Simulation summary

Formula & Symmetry & Method & Remark & Result & experiment \\
\hline
gahnite (zinc aluminate) & - & HSE06, of the electrons alone, at long wavelengths & - & double refraction 0.000; optical index n 1.773 & refractive index = 1.775 (powder, at 589 nm, grain immersion in white light) \\
Ti3Ge7O20 & Cmmm & r2SCAN, of the electrons alone, at long wavelengths & - & double refraction 0.163; optical index n 2.211 & - \\
monoclinic AlAcN$_{2}$ & #14 & HSE06, of the electrons alone, at long wavelengths & - & double refraction 0.039; optical index n 2.396 & - \\
monoclinic GdK$_{3}$I$_{6}$ & #5 & HSE06, on the structure from r2SCAN+rVV10, of the electrons alone, at long wavelengths & - & double refraction 0.034; optical index n 1.725 & - \\
LiTa3O8 & P21/c & HSE06, of the electrons alone, at long wavelengths & - & double refraction 0.065; optical index n 2.092 & - \\
Ruddlesden-Popper distrontium titanate & - & DFT (r2SCAN) & of the electrons alone, at long wavelengths & double refraction 0.0515 & - \\
orthorhombic Ga$_{4}$CdBaO$_{8}$ & #44 & r2SCANh, of the electrons alone, at long wavelengths & - & double refraction 0.035; optical index n 1.850 & - \\
orthorhombic FeBaF$_{4}$ & #36 & HSE06, on the structure from r2SCAN+rVV10, of the electrons alone, at long wavelengths & - & double refraction 0.037; optical index n 1.549 & - \\
Gd3YO6 & R-3 & HSE06, on the structure from r2SCAN, of the electrons alone, at long wavelengths & - & double refraction 0.015; optical index n 1.920 & - \\
double perovskite CaBa$_{2}$TeO$_{6}$ & - & HSE06, of the electrons alone, at long wavelengths & - & double refraction 0.000; optical index n 1.880 & - \\
orthorhombic CdK$_{2}$SiTe$_{2}$Se$_{2}$ & #42 & r2SCANh, of the electrons alone, at long wavelengths & - & double refraction 0.433; optical index n 2.269 & - \\
hexagonal La2O3 & P-3m1 & r2SCAN, of the electrons alone, at long wavelengths & - & double refraction 0.028; optical index n 2.110 & refractive index = 2.03 (at 589 nm, only one index listed) \\
ZrGe7O16 & Immm & HSE06, of the electrons alone, at long wavelengths & - & double refraction 0.098; optical index n 1.993 & - \\
orthorhombic strontium metaborate (SrB$_{2}$O$_{4}$) & #60 & r2SCAN, of the electrons alone, at long wavelengths & - & double refraction 0.134; optical index n 1.625 & refractive index = 1.66 (powder, at 589 nm, greatest principal value, grain immersion) \\
monoclinic magnesium chromate(VI) (MgCrO$_{4}$) & #12 & HSE06, of the electrons alone, at long wavelengths & - & double refraction 0.044; optical index n 1.782 & - \\
SrCa3O4 & Pm-3m & r2SCAN, of the electrons alone, at long wavelengths & - & double refraction 0.000; optical index n 1.878 & - \\
rhombohedral Mg$_{4}$Se$_{3}$S & #160 & r2SCAN, of the electrons alone, at long wavelengths & - & double refraction 0.004; optical index n 2.034 & - \\